Ga (space group Pnnm) by r²SCAN -> volume per atom 19.3 A^3/atom [observed: Ga (Cmcm): volume 18.63 Å³/atom (220 K, diffraction)]
triclinic C12H8AgF3N2O4S (space group P-1) by r2SCAN+rVV10 -> volume per atom 10.9 A^3/atom
monoclinic Zr3Pd4P4 (space group Pm) by r²SCAN -> volume per atom 16.9 A^3/atom
monoclinic calcium ferrate(IV) by r²SCAN -> volume per atom 10.6 A^3/atom
monoclinic ordered In2Se2.5S0.5 (space group C2/m) by r2SCAN+rVV10 -> volume per atom 25.1 A^3/atom
LiBaInSb2 (space group I-4m2) by GGA-PBEsol -> volume per atom 29.0 A^3/atom
triclinic CsGaSn2F8 (space group P-1) by r²SCAN -> volume per atom 18.3 A^3/atom
rhombohedral Pb3CdSnS5 (space group R3m), uniaxial [0001] strain of -1% by HSE -> volume per atom 24.7 A^3/atom
Lu2CdO4 (space group Fd-3m) by r²SCAN -> volume per atom 14.6 A^3/atom
monoclinic FrAgGeO3 (space group C2/m) by r²SCAN -> volume per atom 22.9 A^3/atom
monoclinic Sb2SeTe2 (space group C2/m) by HSE06+D3 -> volume per atom 30.5 A^3/atom [observed: Sb2SeTe2 (R-3m): volume 30.32 Å³/atom (302 K, diffraction)]
NiCr2Se4 (space group C2/m) by r²SCAN -> volume per atom 18.8 A^3/atom
trigonal Cu2Ag2Au3Zn4 (space group P-3m1) by r²SCAN -> volume per atom 15.6 A^3/atom
orthorhombic tetraindium triselenide (space group Pmma) by r²SCAN -> volume per atom 31.8 A^3/atom
cubic NbRh7 (space group Fm-3m) by r²SCAN -> volume per atom 14.1 A^3/atom
hexagonal Rb2NaP (space group P63/mmc) by r2SCAN+rVV10 -> volume per atom 33.1 A^3/atom
GdAlO3 (space group Imma) by r²SCAN -> volume per atom 10.3 A^3/atom [observed: GdAlO3 (Pnma): volume 10.38 Å³/atom (295 K, diffraction)]
rhombohedral ordered Hf0.25Zr0.75I2 (space group R3m) by SevenNet-0+D3(BJ) (machine-learned potential) -> volume per atom 31.5 A^3/atom
tetragonal Ti2Ag (space group I4/mmm) by r²SCAN -> volume per atom 17.1 A^3/atom
tetragonal BaMgZnIn2 (space group I-4m2) by r²SCAN -> volume per atom 27.7 A^3/atom
rhombohedral Ba2PCl (space group R-3m) by r²SCAN -> volume per atom 35.6 A^3/atom [observed: volume 35.15 Å³/atom (diffraction)]
orthorhombic MnCuAu2 (space group Pmmn) by r²SCAN -> volume per atom 15.4 A^3/atom
Zr6FeGa2 (space group P-62m) by r²SCAN -> volume per atom 19.9 A^3/atom
monoclinic Zr2ZnGe2 (space group C2/m) by r²SCAN -> volume per atom 17.8 A^3/atom